## Ga3Ho (γ, Al3Ho type, R-3m, hexagonal axes, Z = 15)
Lab-measured results
cell volume: 1129 Å³

## Si3N4 (β, P63/m, Z = 2)
Lab-measured results
cell volume: 145.9 Å³

## H7C2SN (Cc, Z = 4, 193 K, diffraction)
Lab-measured results
cell volume: 419.7 Å³

## YFeO3 (P63cm, 30 atoms per cell, 298 K, neutron powder diffraction)
Lab-measured results
cell volume: 375.1 Å³